WAl2O6 (space group P4_2/mnm), 300 K | r²SCAN | phonon thermal conductivity: 14 W m-1 K-1 | lattice thermal conductivity without isotope scattering: 14 W m-1 K-1 | lattice thermal conductivity of a polycrystal with 100 nm grains: 8.2 W m-1 K-1 | lattice thermal diffusivity α_L: 4.7 mm²/s | heat capacity at constant volume (C_v): 2.93 MJ/(m³ K) | heat-capacity-weighted relative anharmonic linewidth (% of phonon frequency): 1.5
α-MnMoO4-type chromium orthovanadate (space group C2/m), 600 K | r2SCAN+U | κ_L along a: 4.6 W m-1 K-1 | lattice thermal conductivity κ_l in the b direction: 4.1 W m-1 K-1 | lattice thermal conductivity along [001]: 4.8 W m-1 K-1
Na2PtSe2 (space group Cmc21), at 300 K | r²SCAN | phonon thermal conductivity: 1.9 W m-1 K-1 | lattice thermal conductivity without isotope scattering: 2.0 W m-1 K-1 | lattice thermal conductivity of a polycrystal with 100 nm grains: 1.6 W m-1 K-1 | lattice thermal diffusivity α_L: 1.1 mm²/s | heat capacity at constant volume (C_v): 1.76 MJ/(m³ K) | heat-capacity-weighted relative anharmonic linewidth (% of phonon frequency): 4.1
rutile nickel(II) fluoride (space group P4_2/mnm), 300 K | r2SCAN+U | κ_L along a: 15 W m-1 K-1 | lattice thermal conductivity κ_l in the b direction: 15 W m-1 K-1 | lattice thermal conductivity along [001]: 26 W m-1 K-1
InAuS (space group P2_1/c), 600 K | r²SCAN | phonon thermal conductivity: 3.4 W m-1 K-1 | lattice thermal conductivity without isotope scattering: 3.4 W m-1 K-1 | lattice thermal conductivity of a polycrystal with 100 nm grains: 2.2 W m-1 K-1 | lattice thermal diffusivity α_L: 2.0 mm²/s | heat capacity at constant volume (C_v): 1.76 MJ/(m³ K) | heat-capacity-weighted relative anharmonic linewidth (% of phonon frequency): 2.3
IrNiSbO6 (space group P4_2nm), 300 K | r2SCAN+U | κ_L along a: 28 W m-1 K-1 | lattice thermal conductivity κ_l in the b direction: 28 W m-1 K-1 | lattice thermal conductivity along [001]: 36 W m-1 K-1
BaCoSe2O6 (space group Pnma), 300 K | r2SCAN+U | phonon thermal conductivity: 1.7 W m-1 K-1 | lattice thermal conductivity without isotope scattering: 1.7 W m-1 K-1 | lattice thermal conductivity of a polycrystal with 100 nm grains: 1.4 W m-1 K-1 | lattice thermal diffusivity α_L: 0.77 mm²/s | heat capacity at constant volume (C_v): 2.16 MJ/(m³ K) | heat-capacity-weighted relative anharmonic linewidth (% of phonon frequency): 4.2
PaCrSr2S6 (space group P2_1/c), 600 K | r²SCAN | phonon thermal conductivity: 1.3 W m-1 K-1 | lattice thermal conductivity without isotope scattering: 1.3 W m-1 K-1 | lattice thermal conductivity of a polycrystal with 100 nm grains: 1.0 W m-1 K-1 | lattice thermal diffusivity α_L: 0.72 mm²/s | heat capacity at constant volume (C_v): 1.74 MJ/(m³ K) | heat-capacity-weighted relative anharmonic linewidth (% of phonon frequency): 4.9
MnNiO2F2 (space group P2/c), 600 K | r2SCAN+U | κ_L along a: 6.1 W m-1 K-1 | lattice thermal conductivity κ_l in the b direction: 6.4 W m-1 K-1 | lattice thermal conductivity along [001]: 9.0 W m-1 K-1
AgMnSnS4 (space group Imma), at 600 K | r²SCAN | phonon thermal conductivity: 1.2 W m-1 K-1 | lattice thermal conductivity without isotope scattering: 1.2 W m-1 K-1 | lattice thermal conductivity of a polycrystal with 100 nm grains: 0.95 W m-1 K-1 | lattice thermal diffusivity α_L: 0.61 mm²/s | heat capacity at constant volume (C_v): 1.93 MJ/(m³ K) | heat-capacity-weighted relative anharmonic linewidth (% of phonon frequency): 6.3
rhodochrosite (manganese(II) carbonate), 300 K | r2SCAN+U | κ_L along a: 6.7 W m-1 K-1 | lattice thermal conductivity κ_l in the b direction: 6.7 W m-1 K-1 | lattice thermal conductivity along [001]: 6.6 W m-1 K-1; vs experiment: thermal conductivity = 3.85 W/(m K) (polycrystal, 97% dense, 304 K, measured on a machined disk)
Ru2ZrSi (space group Fm-3m), at 600 K | r²SCAN | phonon thermal conductivity: 8.1 W m-1 K-1 | lattice thermal conductivity without isotope scattering: 8.6 W m-1 K-1 | lattice thermal conductivity of a polycrystal with 100 nm grains: 6.7 W m-1 K-1 | lattice thermal diffusivity α_L: 2.9 mm²/s | heat capacity at constant volume (C_v): 2.75 MJ/(m³ K) | heat-capacity-weighted relative anharmonic linewidth (% of phonon frequency): 1.3
BiCa2Na3O6 (space group Fddd), 600 K | r²SCAN | phonon thermal conductivity: 2.0 W m-1 K-1 | lattice thermal conductivity without isotope scattering: 2.0 W m-1 K-1 | lattice thermal conductivity of a polycrystal with 100 nm grains: 1.6 W m-1 K-1 | lattice thermal diffusivity α_L: 0.68 mm²/s | heat capacity at constant volume (C_v): 2.96 MJ/(m³ K) | heat-capacity-weighted relative anharmonic linewidth (% of phonon frequency): 5.7
scheelite-type calcium chromate, 300 K | r²SCAN | κ_L along a: 3.8 W m-1 K-1 | lattice thermal conductivity κ_l in the b direction: 3.8 W m-1 K-1 | lattice thermal conductivity along [001]: 2.7 W m-1 K-1
CdAlSbSe (space group R3m), at 600 K | r2SCAN+rVV10 | phonon thermal conductivity: 3.7 W m-1 K-1 | lattice thermal conductivity without isotope scattering: 3.7 W m-1 K-1 | lattice thermal conductivity of a polycrystal with 100 nm grains: 2.4 W m-1 K-1 | lattice thermal diffusivity α_L: 2.6 mm²/s | heat capacity at constant volume (C_v): 1.42 MJ/(m³ K) | heat-capacity-weighted relative anharmonic linewidth (% of phonon frequency): 2.7
Mn2Hf3S8 (space group C2/m), at 600 K | r²SCAN | κ_L along a: 1.4 W m-1 K-1 | lattice thermal conductivity κ_l in the b direction: 1.9 W m-1 K-1 | lattice thermal conductivity along [001]: 2.1 W m-1 K-1
MoCrSr4O8 (space group C2/m), 300 K | r2SCAN+U | κ_L along a: 5.9 W m-1 K-1 | lattice thermal conductivity κ_l in the b direction: 5.0 W m-1 K-1 | lattice thermal conductivity along [001]: 5.8 W m-1 K-1
CoNiF4 (space group Cmmm), 300 K | r2SCAN+U | κ_L along a: 11 W m-1 K-1 | lattice thermal conductivity κ_l in the b direction: 9.5 W m-1 K-1 | lattice thermal conductivity along [001]: 18 W m-1 K-1
NdP5 (space group P2_1/m), 300 K | r²SCAN | phonon thermal conductivity: 6.4 W m-1 K-1 | lattice thermal conductivity without isotope scattering: 6.5 W m-1 K-1 | lattice thermal conductivity of a polycrystal with 100 nm grains: 3.7 W m-1 K-1 | lattice thermal diffusivity α_L: 3.9 mm²/s | heat capacity at constant volume (C_v): 1.64 MJ/(m³ K) | heat-capacity-weighted relative anharmonic linewidth (% of phonon frequency): 1.0
Ca2MgMnSe4 (space group P2/m), at 600 K | r²SCAN | phonon thermal conductivity: 1.7 W m-1 K-1 | lattice thermal conductivity without isotope scattering: 1.7 W m-1 K-1 | lattice thermal conductivity of a polycrystal with 100 nm grains: 1.4 W m-1 K-1 | lattice thermal diffusivity α_L: 0.95 mm²/s | heat capacity at constant volume (C_v): 1.77 MJ/(m³ K) | heat-capacity-weighted relative anharmonic linewidth (% of phonon frequency): 6.3
copper selenophosphate (Cu3PSe4) (space group Pmn2_1), 300 K | r²SCAN | phonon thermal conductivity: 3.0 W m-1 K-1 | lattice thermal conductivity without isotope scattering: 3.0 W m-1 K-1 | lattice thermal conductivity of a polycrystal with 100 nm grains: 1.5 W m-1 K-1 | lattice thermal diffusivity α_L: 1.6 mm²/s | heat capacity at constant volume (C_v): 1.90 MJ/(m³ K) | heat-capacity-weighted relative anharmonic linewidth (% of phonon frequency): 3.4
NbScSi2O8 (space group I-4m2), 300 K | r²SCAN | phonon thermal conductivity: 16 W m-1 K-1 | lattice thermal conductivity without isotope scattering: 16 W m-1 K-1 | lattice thermal conductivity of a polycrystal with 100 nm grains: 10 W m-1 K-1 | lattice thermal diffusivity α_L: 6.0 mm²/s | heat capacity at constant volume (C_v): 2.63 MJ/(m³ K) | heat-capacity-weighted relative anharmonic linewidth (% of phonon frequency): 1.0
CoYC (space group P4_2/mmc), 300 K | r²SCAN (remark: metallic, and in good metals electrons carry most of the heat; the lattice part leaves out scattering by electrons, so may be too high) | phonon thermal conductivity: 37 W m-1 K-1 | lattice thermal conductivity without isotope scattering: 37 W m-1 K-1 | lattice thermal conductivity of a polycrystal with 100 nm grains: 23 W m-1 K-1 | lattice thermal diffusivity α_L: 17 mm²/s | heat capacity at constant volume (C_v): 2.18 MJ/(m³ K) | heat-capacity-weighted relative anharmonic linewidth (% of phonon frequency): 0.30
LaCrO5H (space group P2_1/c), 300 K | r²SCAN | phonon thermal conductivity: 1.6 W m-1 K-1 | lattice thermal conductivity without isotope scattering: 1.6 W m-1 K-1 | lattice thermal conductivity of a polycrystal with 100 nm grains: 1.5 W m-1 K-1 | lattice thermal diffusivity α_L: 0.72 mm²/s | heat capacity at constant volume (C_v): 2.22 MJ/(m³ K)
magnesium indium telluride (MgIn2Te4) (space group I-4), 300 K | r2SCAN+rVV10 | κ_L along a: 2.6 W m-1 K-1 | lattice thermal conductivity κ_l in the b direction: 2.6 W m-1 K-1 | lattice thermal conductivity along [001]: 3.2 W m-1 K-1
Sr4PdO6 (space group R-3c), at 300 K | r²SCAN | κ_L along a: 3.4 W m-1 K-1 | lattice thermal conductivity κ_l in the b direction: 3.4 W m-1 K-1 | lattice thermal conductivity along [001]: 4.5 W m-1 K-1
BiNaCs2 (space group P6_3/mmc), 300 K | r2SCAN+rVV10 | κ_L along a: 0.66 W m-1 K-1 | lattice thermal conductivity κ_l in the b direction: 0.66 W m-1 K-1 | lattice thermal conductivity along [001]: 0.63 W m-1 K-1
HgCs2Se2 (space group Pbam), 300 K | r2SCAN+rVV10 | phonon thermal conductivity: 0.50 W m-1 K-1 | lattice thermal conductivity without isotope scattering: 0.51 W m-1 K-1 | lattice thermal conductivity of a polycrystal with 100 nm grains: 0.43 W m-1 K-1 | lattice thermal diffusivity α_L: 0.49 mm²/s | heat capacity at constant volume (C_v): 1.02 MJ/(m³ K) | heat-capacity-weighted relative anharmonic linewidth (% of phonon frequency): 4.6
Mg2Si2AsP3 (space group C2), 300 K | r²SCAN | phonon thermal conductivity: 20 W m-1 K-1 | lattice thermal conductivity without isotope scattering: 20 W m-1 K-1 | lattice thermal conductivity of a polycrystal with 100 nm grains: 8.3 W m-1 K-1 | lattice thermal diffusivity α_L: 12 mm²/s | heat capacity at constant volume (C_v): 1.63 MJ/(m³ K) | heat-capacity-weighted relative anharmonic linewidth (% of phonon frequency): 0.62
RhOF (space group Pmmn), 300 K | r2SCAN+rVV10 | phonon thermal conductivity: 64 W m-1 K-1 | lattice thermal conductivity without isotope scattering: 64 W m-1 K-1 | lattice thermal conductivity of a polycrystal with 100 nm grains: 33 W m-1 K-1 | lattice thermal diffusivity α_L: 23 mm²/s | heat capacity at constant volume (C_v): 2.73 MJ/(m³ K) | heat-capacity-weighted relative anharmonic linewidth (% of phonon frequency): 0.51
wurtzite-stannite CdCu2SiS4, 300 K | r²SCAN | κ_L along a: 4.2 W m-1 K-1 | lattice thermal conductivity κ_l in the b direction: 3.2 W m-1 K-1 | lattice thermal conductivity along [001]: 4.2 W m-1 K-1
Ba3In2P4 (space group Pnnm), at 600 K | r2SCAN+rVV10 | phonon thermal conductivity: 1.5 W m-1 K-1 | lattice thermal conductivity without isotope scattering: 1.5 W m-1 K-1 | lattice thermal conductivity of a polycrystal with 100 nm grains: 1.1 W m-1 K-1 | lattice thermal diffusivity α_L: 1.1 mm²/s | heat capacity at constant volume (C_v): 1.35 MJ/(m³ K) | heat-capacity-weighted relative anharmonic linewidth (% of phonon frequency): 3.3